Simulation summary

formula & space group & functional & S_vib(50 K) [J/(mol K)] & S_vib(100 K) [J/(mol K)] & S_vib(200 K) [J/(mol K)] & S_vib(298 K) [J/(mol K)] & S_vib(600 K) [J/(mol K)] & S_vib(1000 K) [J/(mol K)] & expt. \\
\hline
CdCa2TeO6 & P2_1/c, #14 & r2SCAN meta-GGA & 14 & 54 & 138 & 209 & 361 & 483 & - \\
TlSe-type TlS & - & r²SCAN+rVV10 & 24.0 & 45.2 & 73.8 & 92.4 & 126.4 & 151.6 & - \\
TlCl2 & I41/a & r²SCAN+rVV10 & 37.2 & 71.7 & 116.1 & 144.3 & 195.6 & 233.7 & - \\
In8RhCe2 & P4/mmm, #123 & r2SCAN meta-GGA & 76 & 205 & 375 & 481 & 670 & 810 & - \\
Sc2O5Se & P2_1/c, #14 & r2SCAN meta-GGA & 8.0 & 33.6 & 94.4 & 148.0 & 266.4 & 363.2 & - \\
La2OSeF2 & P63/m & r2SCAN meta-GGA & 15.0 & 53.4 & 124.2 & 175.2 & 274.2 & 349.8 & - \\
MoSr3O6 & R-3, #148 & r2SCAN meta-GGA & 17 & 61 & 151 & 226 & 381 & 503 & - \\
BiSeCl & Pnma & r²SCAN+rVV10 & 22.5 & 53.7 & 98.1 & 126.6 & 177.9 & 216.0 & - \\
RhMgSr2O6 & I4/m, #87 & r2SCAN meta-GGA & 15 & 58 & 146 & 219 & 372 & 495 & - \\
Co3O2F4 & P2_1/c, #14 & r²SCAN+U & 7.2 & 38.7 & 117.9 & 184.5 & 324.9 & 435.6 & - \\
LaCuOS & P4/nmm & r2SCAN meta-GGA & 16.0 & 45.2 & 92.8 & 127.2 & 192.8 & 242.8 & - \\
HgCdTe2 & Cm & r²SCAN+rVV10 & 55.6 & 105.6 & 168.0 & 206.8 & 275.6 & 326.4 & - \\
ordered Mg0.75Hg0.25Se & Pmn2_1, #31 & r²SCAN+rVV10 & 13.0 & 29.6 & 55.6 & 73.6 & 107.0 & 132.2 & - \\
CsCa(N3)3·H2O & P-1 & r2SCAN meta-GGA & 46 & 119 & 232 & 316 & 493 & 641 & - \\
Nb3B2 & P4/mbm & r2SCAN meta-GGA & 2.0 & 16.0 & 55.5 & 90.5 & 167.0 & 228.0 & - \\
Ge3Sb4O12 & I-43d, #220 & r2SCAN meta-GGA & 40 & 127 & 293 & 424 & 707 & 937 & - \\
Mn2TiTe6 & C2/m & r²SCAN+rVV10 & 68.4 & 164.7 & 297.0 & 382.5 & 536.4 & 649.8 & - \\
ZnCu2SiTeS3 & Cm, #8 & r2SCAN meta-GGA & 29.6 & 85.6 & 180.0 & 248.0 & 380.0 & 480.0 & - \\
ordered AgTe0.5S1.5 & Cc, #9 & r2SCAN meta-GGA & 27.0 & 55.5 & 96.3 & 123.6 & 174.3 & 212.1 & - \\
CaFeSnP3O12 & R3c, #161 & r²SCAN+U & 22 & 81 & 205 & 310 & 553 & 760 & - \\
Al5O8 & P6_3mc, #186 & r2SCAN meta-GGA & 3 & 18 & 82 & 155 & 335 & 489 & - \\
LiSi2N3 & Cmc2_1, #36 & r2SCAN meta-GGA & 0.6 & 6.0 & 30.0 & 58.2 & 133.2 & 201.6 & - \\
TaLa3O7 & P-1, #2 & r2SCAN meta-GGA & 21 & 72 & 175 & 258 & 430 & 565 & - \\
ScRhSi & Pnma & r2SCAN meta-GGA & 4.2 & 20.1 & 53.7 & 78.9 & 128.4 & 165.9 & - \\
PbBi4Te7 & P-3m1 & r²SCAN+rVV10 & 136 & 299 & 492 & 610 & 817 & 970 & standard entropy = 655 J/(mol K) (298 K) \\
Ni2SiO4 & Pnma & r²SCAN+U & 3.5 & 19.6 & 65.8 & 108.5 & 207.2 & 290.5 & standard entropy = 128 J/(mol K) (olivine, 298 K, adiabatic calorimetry) \\
ordered Mg0.25Zn0.75Se & I-42m, #121 & r2SCAN meta-GGA & 9.0 & 25.4 & 52.2 & 70.4 & 104.0 & 129.4 & - \\
L21 InZrPd2 & - & r2SCAN meta-GGA & 28.8 & 73.2 & 134.0 & 172.4 & 240.8 & 291.6 & - \\
Al6C3N2 & R-3m & r2SCAN meta-GGA & 2 & 15 & 70 & 130 & 279 & 409 & - \\
Ba2Ag2TeSeF2 & P4mm & r2SCAN meta-GGA & 65.6 & 152.0 & 270.4 & 346.4 & 483.2 & 584.8 & - \\
Al8Mn4La & I4/mmm, #139 & r2SCAN meta-GGA & 14 & 77 & 221 & 330 & 545 & 707 & - \\
ordered Ba1.5Sr0.5Si & Pmc2_1, #26 & r2SCAN meta-GGA & 28.2 & 63.0 & 108.9 & 137.4 & 189.0 & 227.1 & - \\